{"compound": "wurtzite BeO", "system": "vacancy-hydrogen pair (V_{O}–H_{i})", "method": "DFT-HSE06", "pairing energy (energy released on pairing) for Fermi energy at the valence band edge [eV]": -1.13, "pairing energy (energy released on pairing) for neutral pair from neutral constituents [eV]": 2.71}
{"compound": "Ba2In5P5", "space_group": "Pnma", "system": "Ge on P's site, site 4c at 0.3 0.25 0.12, in the growth that favours it most", "method": "r2SCAN+rVV10 with HSE06 band edges", "energy of formation for net charge 0 with the electron chemical potential at the VBM [eV]": 0.37, "energy of formation for net charge -1 with the electron chemical potential at the VBM [eV]": 0.40}
{"compound": "monoclinic Sc6CO2N2", "space_group": "C2/m, #12", "method": "DFT-r2SCAN", "carbon electric field gradient (Vzz) [×10²¹ V/m²]": 0.59, "asymmetry parameter of the electric field gradient at C": 0.55, "oxygen electric field gradient (Vzz) [×10²¹ V/m²]": -0.80, "asymmetry parameter of the electric field gradient at O": 0.30, "abs(CQ) for O [MHz]": 0.495, "frequency of the uppermost O NQR line [MHz]": 0.146}
{"compound": "monoclinic NiBi3Te", "space_group": "P21/m, #11", "method": "r2SCAN+rVV10", "mean imaginary dielectric constant ε₂ due to interband transitions at wavelengths of 800 to 2500 nm": 33}
{"compound": "orthorhombic Zn2SnSiN4", "space_group": "Pmn21, #31", "system": "silicon vacancy (V_{Si})", "method": "r2SCAN with HSE06 band edges", "transition level ε(2+/+) measured from the VBM [eV]": 1.34, "transition level ε(2+/+) measured down from the CBM [eV]": 1.21, "transition level ε(+/0) measured from the VBM [eV]": 1.68, "transition level ε(+/0) measured down from the CBM [eV]": 0.88, "transition level ε(0/−) measured from the VBM [eV]": 2.42, "transition level ε(0/−) measured down from the CBM [eV]": 0.13}
{"compound": "tetragonal Cs4GaBr5", "space_group": "I4, #79", "method": "DFT-PBEsol", "remark": "doubtful", "directional harmonic mean hole mass ⟨1/mh*⟩⁻¹ [m_e]": 2.419}
{"compound": "rhombohedral Li4Y3PaSe8", "space_group": "R-3m, #166", "method": "DFT-r2SCAN", "net magnetization [μB per atom]": 0.0}
{"compound": "hexagonal BaSn3O4", "space_group": "P-62c, #190", "system": "silicon interstitial (Si_{i})", "method": "r2SCAN, against HSE06's band edges", "donor CTL below the CB minimum [eV]": 0.73, "acceptor ionisation energy (EA − EV) [eV]": 2.31, "deepest defect transition level, from the nearer of the VBM and CBM [eV]": 1.24}
{"compound": "monoclinic ZnSe2O5", "space_group": "C2/c, #15", "system": "(010) facet, terminated by 2 O, with ZnO beneath, from the bulk band edges", "method": "DFT-HSE06", "conduction band minimum below the vacuum level [eV]": 3.5}
{"compound": "monoclinic Pt5S", "space_group": "C2/m, #12", "method": "DFT-PBEsol", "DOS within ~0.2 eV of EF [states/eV per atom]": 0.825, "GH [GPa]": 59.40, "VRH-averaged elastic modulus E [GPa]": 164.2, "isotropic Poisson ratio (VRH)": 0.383, "longitudinal acoustic velocity (polycrystalline average) [km s⁻¹]": 4.142, "isotropic aggregate VS [km s⁻¹]": 1.806}
{"compound": "rhombohedral Ca2La3Sb3O14", "space_group": "R-3m, #166", "method": "DFT-r2SCAN", "modulus of rigidity [GPa]": 84.5, "Young's modulus (Y) [GPa]": 214, "Poisson's ratio (μ)": 0.27, "density ρ [g/cm3]": 5.90, "modulus of hydrostatic compression [GPa]": 153, "elastic anisotropy index Aᵁ": 0.12}
{"compound": "monoclinic InAl2As3", "space_group": "Cc, #9", "system": "native arsenic interstitial (As_{i}), under the most favorable growth conditions for the defect", "method": "r2SCAN+rVV10 with HSE06 band edges", "remark": "further charges may be stable", "defect formation energy at mid-gap [eV]": 3.28}
{"compound": "Ni8Sn2Ge", "space_group": "Immm", "method": "DFT-r2SCAN", "density of states at the Fermi level with spin-orbit coupling [per eV per atom]": 0.57}
{"compound": "ScRuSi", "space_group": "P-62m", "system": "(10-10) surface, 11.9 Å film", "measured": "bulk ScRuSi (Pnma): band gap = 0 eV (a metal, no gap)", "method": "DFT-r2SCAN", "calculated electronic band gap [eV]": 0.0}
{"compound": "tetragonal LuNi2B2C", "space_group": "I4/mmm, #139", "measured": "resistivity = 46.8 μΩ cm (single crystal, in the basal plane, 295 K, in-plane resistivity), resistivity = 36 μΩ cm (single crystal, 300 K, dc transport), electron–phonon coupling constant = 1.14 (single crystal, by McMillan's formula, from Tc and the Debye temperature)", "method": "DFT-PBEsol", "ρph(300 K) in the ab plane [μΩ·cm]": 38.51, "phonon contribution to the c-axis resistivity at 300 K [μΩ·cm]": 40.40, "electron-phonon coupling constant λ": 0.908, "300 K electron mean free path [nm]": 3.237}
{"compound": "hexagonal Li26AgBi9", "space_group": "P-62m, #189", "method": "r2SCAN+rVV10", "bulk elastic modulus [GPa]": 28}
{"compound": "triclinic C6H8O4Zn", "space_group": "P-1, #2", "method": "r2SCAN+rVV10", "effective hole mass for density of states calculations [m_e]": 5.0, "effective valence band density of states (300 K) [cm⁻³]": 2.8e+20, "valence-band separation Ev1 − Ev2 [eV]": 0.09}
{"compound": "monoclinic Tb2Cu(SO4)2(OH)4", "space_group": "P21/c, #14", "system": "300 K", "method": "DFT-r2SCAN", "median MFP of heat-carrying phonons [nm]": 21, "median group velocity of heat-carrying phonons [km s⁻¹]": 2.5, "median lifetime of heat-carrying phonons [ps]": 7.2}
{"compound": "GdCo3", "space_group": "R-3m", "method": "DFT-r2SCAN", "minimum Co–Co interatomic distance [Å]": 2.35, "Gd–Co nearest-neighbor distance [Å]": 2.93}
{"compound": "monoclinic Ti3VMo2Ru2N4", "space_group": "C2, #5", "method": "optPBE-vdW", "enthalpy of formation [eV atom⁻¹]": -0.7}
{"compound": "rhombohedral Mg2FeCu3", "space_group": "R-3m, #166", "method": "EAM (force field)", "remark": "not the ground state", "wavenumber of the lowest-lying optical phonon at the Brillouin zone centre (negative if imaginary) [1/cm]": 80.03}
{"compound": "PdF2", "space_group": "Pbca", "method": "DFT-r2SCAN", "net magnetization [μB per atom]": 0.0}
{"compound": "orthorhombic La2Pt4SnSi3", "space_group": "C222, #21", "system": "germanium-on-silicon substitution (Ge_{Si}) (5-fold site), 1 out of 9", "method": "MS-PBEl", "remark": "doubtful: it includes the strain energy of another functional's geometry", "substitution energy [eV]": 0.1}
{"compound": "tetragonal Fe3Co4Ge", "space_group": "P4/mmm, #123", "system": "under 2 GPa", "method": "DFT-r2SCAN", "wavenumber of the lowest-lying optical phonon at the Brillouin zone centre (negative if imaginary) [1/cm]": 161.4}